Simulation summary

Task: estimate the DFT-r2SCAN result for Mg2SnSe4 (Fd-3m) (-0.8% biaxial strain in the (001) plane).
Answer: strain-induced change in total energy 0.707 meV/atom and half-trace of the in-plane stress tensor (compression negative) -0.557 GPa

Q: What does r2SCAN+rVV10 give for orthorhombic C10H12Br6N4O (Fdd2, orthorhombic)?
A: The 2p orbital population per N atom (occupied states) is 3.7, the mean energy of the filled nitrogen 2p states measured from the valence band edge is -6.04 eV, the 4p orbital population per Br atom (occupied states) is 5.2 and the mean energy of the filled bromine 4p states measured from the valence band edge is -1.32 eV.

Task: estimate the optB86b-vdW result for trigonal WMoC (P-3m1, trigonal).
Answer: density of states within about 0.2 eV of the Fermi energy 0.492 states/eV per atom

Q: What does r2SCAN+rVV10 give for cubic Na3Sb (Fm-3m)?
A: The vibrational contribution to the free energy at 50 K is 21 meV/atom, the vibrational contribution to the free energy at 100 K is 15 meV/atom, the vibrational contribution to the free energy at 200 K is -12 meV/atom, the vibrational contribution to the free energy at 298 K is -50 meV/atom, the vibrational contribution to the free energy at 600 K is -211 meV/atom and the vibrational contribution to the free energy at 1000 K is -484 meV/atom.

Q: What does r2SCAN+rVV10 shifted to the HSE06 gap give for rhombohedral C12H36I4O6S6Zn (R-3, rhombohedral)?
A: The long-wavelength index of refraction is 2.00, the electronic part of the relative permittivity (εel) is 4.01, the refractive index n (λ = 589 nm) is 2.56, the Δn (long-wavelength limit) is 0.700, the birefringence value (Δn) at λ = 589 nm is 1.890 and the direct-transition absorption onset at α = 1 × 10⁴ cm⁻¹ is 2.49 eV.

Q: What does DFT-r2SCAN give for orthorhombic HfZrPt (Pnma, orthorhombic)?
A: The elastic stiffness C11 is 145 GPa, the elastic stiffness C12 is 116 GPa, the elastic stiffness C13 is 132 GPa, the elastic stiffness C22 is 196 GPa, the elastic stiffness C23 is 131 GPa and the elastic stiffness C33 is 229 GPa.

Q: What does HSE06+SOC give for the GeSn (Sn content 6.25%)/SiGe (Ge content 21.875%) interface, pseudomorphic on Ge(001)?
A: The conduction band lineup (Si0.78125Ge0.21875 measured from Ge0.9375Sn0.0625) is -0.552 eV, the valence band lineup (Ge0.9375Sn0.0625 measured from Si0.78125Ge0.21875) is 0.545 eV, the calculated band gap of Ge0.9375Sn0.0625 is 0.546 eV and the calculated band gap of Si0.78125Ge0.21875 is 0.539 eV.

Q: What does DFT-r2SCAN give for monoclinic CaCoN3 (C2/m, monoclinic)?
A: The bulk modulus K is 61 GPa.

Q: What does r2SCAN+U+rVV10 give for trigonal KPbMnBr6 (P-31c, trigonal)?
A: The DOS effective mass md* of the conduction band is 0.76 m0, the conduction band effective density of states Nc at 300 K is 1.7e+19 cm⁻³, the ΔE to next CB (same spin) is 0.00 eV, the separation between the spin-up and spin-down conduction band minima is 4.10 eV, the hole effective mass is 10 m0 and the density-of-states mass md* for holes is 10 m0.

Q: What does DFT-r2SCAN give for monoclinic Ti2V4Ga3N3 (C2/c, monoclinic)?
A: The 4p orbital population per Ga atom (occupied states) is 2.3, the band center ε_4p − EF of occupied Ga states is -3.42 eV, the 2p orbital population per N atom (occupied states) is 4.1 and the band center ε_2p − EF of occupied N states is -6.13 eV.

Task: estimate the DFT-HSE06 result for triclinic C15H18N2O (P1, triclinic).
Answer: calculated smallest direct gap 4.86 eV and calculated band gap with SOC 4.59 eV

Q: What does DFT-r2SCAN give for tetragonal MgFeC (P4/nmm, tetragonal) (non-spin-polarized)?
A: The E_f is 0.38 eV atom⁻¹.

Task: estimate the DD-RSH-CAM result for K on Ba's site in BaSr3O4 (Cmmm) (remark: further charges may be stable).
Answer: (0/-) thermodynamic transition level above the valence band edge 1.53 eV and (0/-) thermodynamic transition level below the conduction band edge 4.12 eV

Task: estimate the DFT-HSE06 result for a (100)-oriented orthorhombic ZnBeTe2 surface (Pmn2_1, orthorhombic) (outermost layer ZnBeTe2, subsurface ZnBeTe2, from the bulk band edges).
Answer: surface ionization energy 5.37 eV

Q: What does DFT-r2SCAN give for fergusonite lanthanum orthoniobate (C2/c, monoclinic) (under uniaxial strain of +1.6% in the [001] direction) (remark: without LO-TO splitting)?
A: The highest optical phonon frequency at Γ is 806 cm^-1.
Experimentally, unstrained LaNbO4 (monoclinic fergusonite, C2/c) has a highest zone-centre phonon of 803.4 cm⁻¹ (powder, 300 K, Raman spectroscopy).

Task: estimate the r2SCAN+SOC result for rhombohedral La2Co3Sn (R-3m, rhombohedral).
Answer: La orbital moment for magnetization along the c axis -0.004 μ_B, Co orbital moment for magnetization along the c axis 0.088 μ_B and orbital moment of Co for a-axis magnetisation 0.092 μ_B

Q: What does r2SCAN+rVV10 give for K3BSe3 (C2/c)?
A: The calculated E_gap is 2.53 eV.

Q: What does DFT-r2SCAN give for orthorhombic Ba3GaGe3 (Imm2, orthorhombic)?
A: The average volume per atom is 30.8 A^3/atom.

Task: estimate the r2SCAN+rVV10 result for Si0.4Al0.31Hf0.29O1.21N0.42 glass (remark: a learned potential made the glass; this method failed its lab check; its conductivities tend to be low).
Answer: thermal conductivity at 300 K from Allen-Feldman theory 0.777 W m-1 K-1 and thermal diffusivity D at T = 300 K 0.360 mm²/s

Q: What does DFT-r2SCAN give for the (100) surface of Cu2ZnSnSeS3 (Cm) (remark: may be polar)?
A: The surface energy is 0.49 J/m².

Q: What does DFT-r2SCAN give for monoclinic NiTi2S4 (C2/m, monoclinic)?
A: The Vzz at the Ni nucleus is -2.21 ×10²¹ V/m², the (Vxx − Vyy)/Vzz at the Ni site is 0.96, the magnitude of the Ni quadrupole coupling constant is 8.64 MHz, the highest ν_NQR(Ni) is 4.94 MHz, the Vzz at the Ti nucleus is -1.32 ×10²¹ V/m² and the (Vxx − Vyy)/Vzz at the Ti site is 0.54.

Task: estimate the r2SCAN+SOC result for a (001)-oriented monoclinic Ag4ZnIn2 surface (C2/m, monoclinic) (14.6 Å thick).
Answer: calculated E_gap 0.00 eV

Q: What does DFT-r2SCAN give for PdPtSi (P-62m)?
A: The 4d orbital population per Pd atom (occupied states) is 9.3, the band center ε_4d − EF of occupied Pd states is -3.28 eV, the 5d orbital population per Pt atom (occupied states) is 9.0, the band center ε_5d − EF of occupied Pt states is -4.28 eV, the 3p orbital population per Si atom (occupied states) is 2.8 and the band center ε_3p − EF of occupied Si states is -4.85 eV.

Q: What does DFT-r2SCAN give for tetragonal WPd6Cu (P4/mmm, tetragonal)?
A: The ρλ along the worst axis is 19.9 ×10⁻¹⁶ Ω m².

Q: What does DFT-HSE06 give for substitutional nickel on the aluminum site (Ni_Al) in Al25Hf12.5O62.5 glass (remark: this method missed its lab check; a learned potential made the glass; often inside a band)?
A: The std. dev. over sites, vertical level vs. VBM, -1 → -2 is 0.33 eV.

Task: estimate the r2SCAN+rVV10 result for monoclinic C4H6N6O5 (P2_1, monoclinic).
Answer: E above hull 520 meV/atom, energy of cohesion 4.37 eV atom⁻¹ and mass density 1.83 g/cc

Q: What does r2SCAN with HSE06 band edges give for a potassium vacancy (V_K) in tetragonal K2SrP4O12 (I-4, tetragonal) (remark: further charges may be stable)?
A: The zero-phonon line energy E_ZPL for capture of an electron by the defect with charge 0 is 5.61 eV, the Franck–Condon shift for electron capture at charge 0 is 1.59 eV, the mean phonon energy Eph for capture of an electron by the 0 charge state is 78 meV, the lower limit on the Huang–Rhys factor for electron capture by a center of charge 0 is 20.4, the classical barrier for electron capture by multiphonon emission at a center of charge 0 is 2.54 eV and the luminescence band maximum for radiative capture of an electron by the defect with charge 0 is 4.02 eV.

Q: What does PBEsol+DMFT give for tetragonal Ti3RuCoCu (I4/mmm, tetragonal) (biaxially strained by -0.75% in the (001) plane)?
A: The max. long-lived d moment (PM state) is 0.479 μ_B, the largest unscreened (instantaneous) d-shell local moment is 1.635 μ_B and the quasiparticle mass enhancement factor m*/mb is 1.426.

Q: What does r2SCAN with HSE06 band edges give for substitutional oxygen on the fluorine site (O_F) in rhombohedral CdPdF6 (R-3, rhombohedral) (at the chemical potential limit most favorable to the defect)?
A: The defect formation energy E^f for a mid-gap Fermi level is 2.30 eV.

Q: What does DFT-PBEsol give for monoclinic Y2Ru4BCP2 (C2/m, monoclinic)?
A: The polycrystalline P-wave velocity is 6.399 km/s, the polycrystalline transverse sound velocity is 3.263 km/s and the Debye temperature (elastic) is 446.5 K.

Q: What does DFT-r2SCAN give for trigonal ZrGe2O6 (P-31m, trigonal)?
A: The modulus of rigidity is 127 GPa and the Young's modulus E is 322 GPa.

Task: estimate the DFT-r2SCAN result for cubic HfIrPtZn (F-43m, cubic).
Answer: E_f -0.81 eV atom⁻¹